DFT results

[DFT-r2SCAN] Tl2Zn(SO4)2·6H2O in P21/c: K0 = 29 GPa
[r²SCAN+rVV10] BaAgAs in P6₃/mmc: K0 = 53 GPa
[r²SCAN+rVV10] K₃HI₂ in Pnma: K0 = 13 GPa
[DFT-r2SCAN] MnCo₅Al₆ in P4/mmm: K0 = 155 GPa
[DFT-r2SCAN] GeSiS₃ in P2₁/c: K0 = 11 GPa
[DFT-r2SCAN] MgReN₃ in C2/c: K0 = 103 GPa
[r²SCAN+U] NiSc₂SnO₆ in R3: K0 = 184 GPa
[DFT-r2SCAN] Ba₆ZrO₈ in Fm3̄m: K0 = 80 GPa
[DFT-r2SCAN] orthorhombic Ni₄B₃: K0 = 277 GPa
[DFT-r2SCAN] ScCuAl₂ in Cmcm: K0 = 105 GPa
[DFT-r2SCAN] Ca₃Y₂Sb₃O₁₄ in C2/m: K0 = 146 GPa
[DFT-r2SCAN] Sr₅Ce₂O₈ in Cmcm: K0 = 96 GPa
[DFT-r2SCAN] YbRhSn in P-62m: K0 = 102 GPa
[PET-OMAD-S (machine-learned potential)] ZrNbW in Imma: K0 = 165 GPa
[DFT-r2SCAN] Zn₅Ga in Amm2: K0 = 70 GPa
[PET-OMAD-S (machine-learned potential)] strontium diazenide (SrN₂) in I4/mmm: K0 = 78 GPa; vs experimental value: bulk modulus 78 GPa (298 K, synchrotron powder XRD in a diamond-anvil cell)
[DFT-r2SCAN] Ti4TaAl5 in P4/mmm: K0 = 130 GPa
[DFT-r2SCAN] Zr₄AlC₃ in P6₃/mmc: K0 = 163 GPa
[DFT-r2SCAN] Ba2TiTaO6 in P4/mmm: K0 = 181 GPa
[r²SCAN+U] CuMn₂F₉ in P3̄m1: K0 = 111 GPa
[DFT-r2SCAN] Tl₃BS₃ in P2₁/m: K0 = 17 GPa
[DFT-r2SCAN] Hf₂TaMn₃ in P6₃/mmc: K0 = 108 GPa
[r²SCAN+rVV10] Y₆NiI₁₀ in P1̄: K0 = 22 GPa
[DFT-r2SCAN] SmRu₂P₂ in I4/mmm: K0 = 153 GPa